First-principles data

## Sr2TiMoO6 (#87)
r2SCANh results
calculated band gap: 0.00 eV

## HgTaO3 (P-31m)
DD-RSH-CAM with spin-orbit coupling results
calculated band gap: 4.29 eV

## BaNH (barium imide) (#107)
G0W0 with spin-orbit coupling results
calculated band gap: 3.04 eV

## AgBiI4 (P2/m)
r2SCAN+D4 results
calculated band gap: 1.35 eV
experiment: AgBiI4 (rudorffite, hexagonal setting, R-3m): band gap 1.72 eV (powder, UV-vis diffuse reflectance)

## KScP2O6 (#194)
DD-r2SCANH results
calculated band gap: 7.77 eV

## CdMg2N2 (#164)
GW (G0W0@PBE) results
calculated band gap: 0.98 eV

## ZrMoSi2 (#166)
PBEsol results
calculated band gap: 0.00 eV

## Li5Al3Si2P2 (#137)
HSE06 results
calculated band gap: 0.95 eV

## trigonal tellurium, (10-11) surface plane, thickness t = 5.3 Å
HSE06+D3(BJ) results
calculated band gap: 0.00 eV
experiment: bulk Te (P3121): band gap 0.34 eV (crystalline Te)

## NaLiAl2O4 (#7), (100)-plane biaxial strain: +2%, cell clamped out of plane
WC results
calculated band gap: 3.73 eV

## NaPb2PdF11 (#12)
r²SCAN results
calculated band gap: 0.07 eV

## TiCrSb2 (P-3m1), (11-20) surface, 6.1 Å film
PBE results
calculated band gap: 0.00 eV

## LiB2F7 (#12)
HSE06 results
calculated band gap: 11.01 eV

## RbF (rubidium fluoride) (#38)
HSE06 results
calculated band gap: 7.84 eV
experiment: RbF (Fm-3m): optical gap 9.5 eV (lowest absorption peak)

## Ti4OS7 (#11)
HSE06 results
calculated band gap: 0.65 eV

## ScGaAl2N4 (Cm)
HSE06 results
calculated band gap: 4.34 eV

## LiMgNiSi (#216)
r²SCAN results
calculated band gap: 0.00 eV

## MnFe2S4 (#121)
HSE06 results
calculated band gap: 1.90 eV

## K3MnInCl6 (#166)
r2SCAN+U+rVV10 results
calculated band gap: 3.97 eV

## Ca3In2N4 (Pnnm)
G0W0 with spin-orbit coupling results
calculated band gap: 1.73 eV

## RhSbTe (Pca21)
r²SCAN results
calculated band gap: 0.41 eV

## ordered Sc0.5In0.5N (#122)
GW (G0W0@PBE) results
calculated band gap: 2.66 eV

## Hf2TiVO8 (#10)
LAK results
calculated band gap: 0.83 eV

## Sr2H2IBr (P4/nmm)
r2SCAN+rVV10 results
calculated band gap: 3.70 eV

## NaGaO2 (R-3m)
DD-r2SCANH with spin-orbit coupling results
calculated band gap: 6.69 eV

## RbLiSn2Te3 (#160)
HSE06 results
calculated band gap: 1.40 eV

## AlP (aluminium phosphide) (#194), at 3 GPa
PBE0 results
calculated band gap: 0.00 eV
experiment: AlP (phase not stated) at ambient pressure: band gap 2.5 eV (rounded value)

## antifluorite dirubidium selenide, at 1 GPa
GW (G0W0@PBEsol) results
calculated band gap: 3.47 eV

## TiNi (nickel titanium) (#129)
r²SCAN results
calculated band gap: 0.00 eV
experiment: TiNi (austenite, Pm-3m): band gap 0 eV (metallic, no gap)

## Li4Ca3Si2N6 (P-1)
PBEsol results
calculated band gap: 2.70 eV

## PtNi3GeSi3 (#6), at 9 GPa
r²SCAN results
calculated band gap: 0.00 eV

## PdCl3 (P21/c)
r2SCAN+rVV10 results
calculated band gap: 0.33 eV